{"compound": "RbK2TiBr6", "space_group": "P1", "method": "DFT-HSE06", "calculated electronic band gap [eV]": 2.72}
{"compound": "CuMg14FeO16", "space_group": "P4/mmm", "method": "DFT-HSE06", "max abs(m) in Fe atomic spheres [μB]": 3.73, "max abs(m) in Cu atomic spheres [μB]": 0.48, "max abs(m) in O atomic spheres [μB]": 0.13}
{"compound": "2H-SiC", "method": "DFT-r2SCAN", "linear thermal expansion coefficient αa at 300 K [×10⁻⁶ K⁻¹]": 2.3, "thermal expansion coefficient along the b axis at 300 K [×10⁻⁶ K⁻¹]": 2.3, "linear thermal expansion coefficient along the c axis at 300 K [×10⁻⁶ K⁻¹]": 2.5, "observed": "SiC (6H, P63mc): linear thermal expansion coefficient = 4.5 10⁻⁶/K (in the basal plane, 300 to 1350 K); SiC (α, hexagonal, P63mc): linear thermal expansion coefficient = 4.8 10⁻⁶/K (single crystal, along c, 293 to 1073 K)"}
{"compound": "UCo6Ge6", "space_group": "P6/mmm", "method": "DFT-r2SCAN", "imaginary part of the dielectric constant due to interband transitions at 3 eV": 15, "imaginary part of the dielectric constant due to interband transitions at 5 eV": 14}
{"compound": "W7MoSe16", "space_group": "P-6m2", "system": "interstitial hydrogen atom", "method": "r2SCAN+rVV10 with HSE06 band edges", "zero-phonon transition energy for hole capture by the q = 0 defect [eV]": 1.12, "E_rel (h⁺ capture at q = 0) [eV]": 0.12, "⟨ħω⟩ (h⁺ capture, initial q = 0) [meV]": 25, "lower bound on the Huang–Rhys factor S for hole capture in charge state 0": 4.7, "classical barrier height Eb for nonradiative h⁺ capture at q = 0 [eV]": 2.12, "luminescence peak if a centre of charge 0 captures a hole radiatively [eV]": 1.00}
{"compound": "Ag2In2Te3Se", "space_group": "C2", "system": "at 300 K", "method": "r2SCAN+rVV10", "50% quantile of the κL-weighted phonon frequency distribution [1/cm]": 18, "90% quantile of the κL-weighted phonon frequency distribution [1/cm]": 70}
{"compound": "L10 FeNi", "system": "uniaxial strain ∥ [001]: +1.2%", "method": "r2SCAN-L", "electronic DOS in a window of about ±0.2 eV centered on the Fermi energy [states/eV per atom]": 0.595, "average Fermi velocity [10⁵ m/s]": 4.860, "spin polarization near the Fermi level [%]": -49.99, "maximum atom-resolved spin moment [μB]": 2.718, "E_strained − E_unstrained [meV/atom]": 0.808, "stress along the uniaxial loading direction (positive for tension) [GPa]": 2.381, "observed": "unstrained FeNi (alloy, Fm-3m): ordered moment = 2.6 μB (for Fe, neutron diffuse scattering)"}
{"compound": "VOI2", "space_group": "Immm", "method": "DFT-HSE06", "calculated electronic band gap [eV]": 0.00}